| compound | symmetry | system | experiment | functional | remark | result |
|---|---|---|---|---|---|---|
| tetragonal B₂CGd | P4₂/mbc | - | - | DFT-r2SCAN | the magnetic order is undecided | net magnetic moment μ 0.00 μB/atom |
| tetragonal Rh-Cu-Al compound Rh₂CuAl₄ | I4/mmm | - | - | PET-OMat-S (machine-learned potential) | without LO-TO splitting | highest phonon wavenumber at q = 0 (without LO–TO splitting) 362 cm-1 |
| hexagonal strontium platinum copper phosphide Sr₂PtCuP₂ | P-6m2 | - | - | DFT-r2SCAN | metallic, and in good metals electrons carry most of the heat | K/μ 1.82; longitudinal speed of sound 4.72 km/s; sound velocity v_T (shear mode) 2.66 km/s; mean sound velocity v_m 2.96 km/s; Debye characteristic temperature 317 K; minimal lattice thermal conductivity (k_min) 0.73 W m⁻¹ K⁻¹ |
| monoclinic calcium titanium niobium oxide Ca₂TiNbO₆ | P2₁/m | - | - | r2SCAN+U | - | distance between the nearest niobium and oxygen atoms 1.98 Å; distance between the nearest titanium and oxygen atoms 2.00 Å; distance between the nearest calcium and oxygen atoms 2.34 Å |
| amorphous La2O3 | - | P on La's site, mean over sites | - | DFT-HSE06 | this method missed its lab check; a learned potential made the glass | ε_vert(0→+1) − E_VBM 0.19 eV; vertical trap depth below the conduction band edge for q = 0 → +1 4.53 eV |
| Rb2PdHg2Cl8 | C2/m | - | - | RS-DDH | - | calculated VBM–CBM gap 4.65 eV |
| monoclinic copper manganese bromide Cu₅MnBr₁₂ | C2/m | - | - | r2SCAN+U+rVV10 | - | manganese electric field gradient (V_zz) 5.57 ×10²¹ V/m²; EFG asymmetry (Mn) 0.06; size of the Mn NMR quadrupolar coupling C_Q 44.5 MHz; maximum manganese nuclear quadrupole resonance (NQR) frequency 13.3 MHz |
| rhombohedral potassium thallium strontium bromide KTlSr₂Br₆ | R3 | - | - | DFT-HSE06 | - | calculated direct gap E_g^dir 5.04 eV; calculated band gap including spin-orbit coupling 4.76 eV; calculated E_g^dir (with SOC) 4.76 eV |
| orthorhombic Cu₂GeS₃ | Imm2 | +4.5% biaxial strain parallel to (100), zero out-of-plane strain | - | WC | - | DOS within ~0.2 eV of E_F 0.101 states/eV per atom |
| fcc Sm | - | - | - | DFT-r2SCAN | - | Re(ε) at 633 nm -7.9; ε″(633 nm) 18 |
| HfCoAl5 | P4/mmm | - | - | DFT-r2SCAN | - | a-axis lattice constant 4.080 Å; cell length c 6.621 Å |
| V6WO12 | R-3 | - | - | HSEsol | - | net magnetic moment μ 0.63 μB/atom |
| triclinic zinc manganese niobium oxide Zn₂MnNbO₆ | P1 | - | - | r2SCAN+U | - | formation energy -2.20 eV per atom |
| monoclinic C₆H₂Cl₃I | P2₁/c | - | - | r2SCAN+rVV10 | - | distance between the nearest carbon and hydrogen atoms 1.08 Å; smallest carbon–carbon separation d_min 1.38 Å; distance between the nearest carbon and chlorine atoms 1.72 Å; distance between the nearest carbon and iodine atoms 2.08 Å |
| tetragonal AgCuHgS₄Sn | I-4 | - | - | DFT-r2SCAN | - | Re(ε) at 633 nm 6.4; ε″(633 nm) 5.3 |
| tetragonal La-Pd-Ga compound La₂PdGa₇ (1 0 0) surface | P4mm | outermost layer LaPdGa₃, subsurface LaGa₄ and, on the other side, outermost layer LaGa₄, subsurface LaPdGa₃ | - | DFT-r2SCAN | - | surface energy γ̄ (mean of top and bottom surfaces) 0.97 J m-2; mean direction-averaged surface stress (tensile positive) 2.2 N/m |
| rhombohedral Sc-Mg-Zn compound ScMg₃Zn₈ | R3m | - | - | DFT-r2SCAN | - | Drude plasma energy ħΩ_p 4.37 eV; RMS Fermi velocity 5.71 ×10⁵ m/s; bulk resistivity × electron mean free path 16.5 ×10⁻¹⁶ Ω m²; lowest free-carrier plasma energy 4.27 eV; largest principal value of ω_p 4.42 eV; resistivity × MFP along the best axis 15.6 ×10⁻¹⁶ Ω m² |
| hexagonal tin vanadium sulfide SnV₃S₆ | P6₃22 | - | - | DFT-r2SCAN | - | net magnetic moment μ 0.00 μB/atom |
| monoclinic potassium aluminum arsenide K₃Al₂As₃ | P2₁/m | substitutional carbon impurity at the arsenic site, site multiplicity 2, Wyckoff letter e, coordinates 0.31 0.25 0.47 | - | r2SCAN+rVV10 with HSE06 band edges | further charges may be stable | (0/−) CTL above the VBM 0.61 eV; (0/−) CTL below the CBM 1.47 eV |
| hexagonal dysprosium copper tin selenide Dy₃CuSnSe₇ | P6₃ | - | - | DFT-r2SCAN | - | electron effective mass for density of states calculations 0.92 m_e; electron effective density of states (Nc) at 300 K 2.2e+19 cm⁻³; energy separation to the next conduction band 0.45 eV; hole effective mass m_p* 0.98 m_e; m_dh* 1.6 m_e; effective valence band density of states (300 K) 5.1e+19 cm⁻³ |
| trigonal FrO₆TaTe | P312 | - | - | DFT-r2SCAN | - | electron band mass 0.70 m_e |
| triclinic CrO₈P₂Sr | P-1 | - | - | r2SCAN+U | - | strontium electric field gradient (V_zz) -4.16 ×10²¹ V/m²; EFG asymmetry (Sr) 0.80; size of the Sr NMR quadrupolar coupling C_Q 30.7 MHz; maximum strontium nuclear quadrupole resonance (NQR) frequency 4.84 MHz; chromium electric field gradient (V_zz) 6.91 ×10²¹ V/m²; EFG asymmetry (Cr) 0.41 |
| V3Tc3MnRu | P4mm | (110) surface | - | r2SCAN+rVV10 | - | work function φ 4.78 eV |
| L12 Pd₃Ti | - | under uniaxial strain of -3.6% in the [111] direction | unstrained Pd3Ti (Pm-3m): volume = 13.94 Å³/atom (diffraction) | DFT (LDA) | - | cell volume per atom 13.9 Å3/atom |
| rhombohedral ordered MgS₀.₂Te₀.₈ | R3m | - | - | DFT-PBEsol | - | formation energy -0.91 eV per atom |
| w-AlN | - | carbon-scandium pair (C_N–Sc_Al) | - | DFT-r2SCAN | - | metastable (3+/2+) CTL above the VBM -0.05 eV; metastable (2+/+) CTL above the VBM -0.45 eV; metastable (+/0) CTL above the VBM 0.03 eV |
| Ga4SnBi | F-43m | - | - | DFT-r2SCAN | - | cell volume per atom 22.0 Å3/atom |
| wurtzite-derived BeN₂Si (1 0 0) surface | - | 12.4 Å thick layer | - | WC | - | conduction band minimum below the vacuum level 3.18 eV |
| hexagonal tantalum chromium germanide TaCrGe (10-10) surface | P-62m | 5.8 Å thick layer | - | DFT-PBEsol | - | work function φ 4.50 eV |
| tetragonal yttrium niobium platinum germanide Y₂NbPt₃Ge₄ | P-4m2 | - | - | DFT-r2SCAN | - | cell volume per atom 18.9 Å3/atom |
| rhombohedral LiO₁₂P₃SnTi | R3c | - | - | DFT-r2SCAN | - | distance between the nearest phosphorus and oxygen atoms 1.52 Å; distance between the nearest titanium and oxygen atoms 1.91 Å; distance between the nearest tin and oxygen atoms 1.99 Å; distance between the nearest lithium and oxygen atoms 2.16 Å |
| high-temperature B₃Ba₃O₉Y (31-42) surface | - | outermost layer Ba (out of Ba₃B₃O₄), subsurface O, a half-occupied layer of O, a half-occupied layer of O, Ba₂B₃O₄ (out of Ba₃B₃O₄) and O, from the bulk band edges | - | DFT-HSE06 | - | valence band maximum below the vacuum level 5.74 eV |